## Bi2OS2 (P4/nmm)
a Pourbaix diagram (r2SCAN+rVV10, with tabulated energies of ions and oxides) results
maximum percentage of non-O, non-H atoms lost to dissolution or gas evolution at pH 7 from −0.7 to 0.7 V: 50 %
Pilling–Bedworth ratio for the O-containing solids formed at the material's least stable point from −0.7 to 0.7 V at pH 7: 1.1
maximum Pourbaix decomposition energy at pH 7 from −0.7 to 0.7 V: 1.36 eV per atom